Calculated properties

Cu6Mn9O20 (copper manganese oxide) (Cm); r²SCAN+U; maximum on-site magnetic moment: 3.98 μ_B; magnetization: 0.92 T; FM stabilisation energy against the most favourable competing order: -38 meV per magnetic atom
C8H16Au2N8Ni (C2/m); r²SCAN+rVV10; incompressibility: 16 GPa
UHIBr (R3m); r²SCAN+rVV10; theoretical electronic band gap: 0.97 eV
intermetallic Pd2AgAu3 (P4/mmm); r²SCAN; shortest Pd–Au bond length: 2.82 Å; shortest Ag–Ag bond length: 2.88 Å
LiAgRhCl6 (lithium silver rhodium chloride) (P-31c); r²SCAN; net spin moment: 0.11 Bohr magnetons per atom
SrCr3P4O14 (P21/c); r²SCAN+U; mean atoms-in-molecules (AIM) charge on Sr: 1.74 e; mean atoms-in-molecules (AIM) charge on Cr: 1.56 e; mean atoms-in-molecules (AIM) charge on P: 3.88 e; mean atoms-in-molecules (AIM) charge on O: -1.57 e
Li5NBr2 (Immm), neutral Br-on-N antisite, 40-atom cell, from the pure elements; LDA (remark: doubtful: it includes the strain energy of another functional's geometry); E_f: 1.41 eV
intermetallic Au2Zn3Al (Cmcm); r²SCAN; intraband plasma frequency: 5.31 eV; rms electron group velocity at E_F: 9.66 ×10⁵ m/s; product of resistivity and mean free path: 17.9 ×10⁻¹⁶ Ω m²; min. plasma freq.: 3.88 eV; largest principal plasma frequency: 7.38 eV; resistivity × MFP along the best axis: 9.82 ×10⁻¹⁶ Ω m²
ScIn4N5 (I-4m2); PBEsol; minimum optical phonon frequency ω_min at the Γ point (imaginary modes negative): 74.75 cm-1
vacancy-ordered double perovskite Cs2HfBr6 (Fm-3m); PBEsol; crystallographic density D_x: 4.891 g/cm3; mean nearest-neighbour distance: 2.872 Å; lattice parameter along the a axis: 10.79 Å; average nearest-neighbor distance around Cs (CN = 12): 3.814 Å [observed: a = 10.91 Å (K2PtCl6 type)]
Ti3Pt4Bi4 (I-42m); r²SCAN; shear modulus μ: 39.1 GPa; elastic modulus: 106 GPa; lateral contraction ratio ν: 0.35; crystallographic density D_x: 11.6 g/cm3; bulk modulus under hydrostatic loading: 116 GPa; elastic anisotropy index Aᵁ: 0.28
intermetallic CaPd4In2Sn (R-3m), neutral In-on-Pd antisite (14-fold site), 32-atom cell; PBEsol; DOS within ~0.4 eV of E_F: 0.363 states/eV per atom
Mg6InAl (P4/mmm), Ag substituting for Mg (next to 2 Al, 2 In and 8 Mg), 16.7% Ag; LDA; DOS within ~0.4 eV of E_F: 0.385 states/eV per atom
MoSi2-type Ti2Pd (I4/mmm); LDA; DOS within ~0.2 eV of E_F: 0.655 states/eV per atom; mean Fermi velocity ⟨v_F⟩: 4.061 10⁵ m/s
Al4P2AsSb (P3m1); PBEsol; transverse acoustic velocity v_T in polycrystalline form: 3.356 km s⁻¹; θ_D from elastic constants: 391.3 K
Nb12Ga3Ge (niobium gallium germanide) (Pmmm); r²SCAN; net spin moment: 0.00 Bohr magnetons per atom
SnW4S3Se7 (P3m1), on the lattice of SnPt4S3Se7; rVV10; minimum optical phonon frequency ω_min at the Γ point (imaginary modes negative): 21.77 cm-1
Au2BaGeSe4 (I222); DD-r²SCANH with spin-orbit coupling; theoretical electronic band gap: 1.27 eV
La2IrPd3Ge4 (P-4m2); r²SCAN; real part of the relative permittivity at 633 nm: -4.2; imaginary dielectric function ε_2(633 nm): 15
Nb2O5 (niobium oxide) (P212121); HSE06; theoretical electronic band gap: 4.58 eV [observed: Nb2O5 (phase not stated): band gap = 3.4 eV (approximate)]
AlN (aluminum nitride) (R3m), -1.6% uniaxial strain along [0001]; PBEsol; V/N: 10.4 A^3/atom [observed: unstrained AlN (P63mc): volume = 10.43 Å³/atom (diffraction)]
La2Ru2Si2C (C2/m); r²SCAN; shortest Ru–C bond length: 1.89 Å; shortest Ru–Si bond length: 2.38 Å; shortest La–C bond length: 2.79 Å
intermetallic PdAuIn2 (P4/mmm), Pt at the Pd position, 1 in 8; r²SCAN; lattice parameter along the a axis: 3.355 Å; c: 6.648 Å; ⟨d_NN⟩ (dopant site, 8-fold coordination): 2.841 Å; change in average atomic volume: 0.111 %
SnSb2Te4 (R-3m); HSE06+SOC; Seebeck coefficient S of the undoped material at 300 K: 7 μV/K; Seebeck coefficient S of the undoped material at 600 K: 81 μV/K; Seebeck coefficient S of the undoped material at 900 K: 84 μV/K
MnFeIn2O6 (Pc); r²SCAN; maximum on-site magnetic moment: 3.75 μ_B; magnetization: 0.00 T; FM stabilisation energy against the most favourable competing order: -134 meV per magnetic atom
As2S2.833O0.167 (P21/c), random-alloy phase; r²SCAN+rVV10; alloy mixing energy E_mix: 19.1 meV atom⁻¹; mixing enthalpy interaction parameter: 0.607 eV per shared site; crystallographic density D_x: 3.43 g/cm3; volume expansion relative to Vegard's rule: 1.7 %
GaAs/In0.375Al0.3125Ga0.3125P heterostructure, pseudomorphic on GaAs(001); HSE06+SOC; valence band step from In0.375Al0.3125Ga0.3125P to GaAs: 0.645 eV; theoretical band gap of GaAs: 1.304 eV; theoretical band gap of In0.375Al0.3125Ga0.3125P: 2.097 eV
Sr3V5O12 (strontium vanadium oxide) (Ia-3d), (211)-oriented surface; r²SCAN; surface formation energy: 1.15 J/m2
NiPd3Se8 (C2/m); r²SCAN+rVV10; real part of the relative permittivity at 633 nm: -9.4; imaginary dielectric function ε_2(633 nm): 29
CsGe2SiP3 (Pnma); r²SCAN+rVV10; net spin moment: 0.00 Bohr magnetons per atom
KYbBr3 (potassium ytterbium bromide) (Pm-3m); MACE-MPA-0 (machine-learned potential); V/N: 37.0 A^3/atom
intermetallic Sc2ZrZn3 (P4/mmm); r²SCAN; fractional change in magnetic moment per fractional change in volume: 0.78; bulk modulus under hydrostatic loading: 91.3 GPa